DFT results

Ir2VIn [P4/mmm] by r2SCAN meta-GGA -> V/N 15 Å^3/atom
beryllium [P6_3/mmc, hexagonal] by r2SCAN meta-GGA -> V/N 8 Å^3/atom; vs measured: volume 8.11 Å³/atom (diffraction)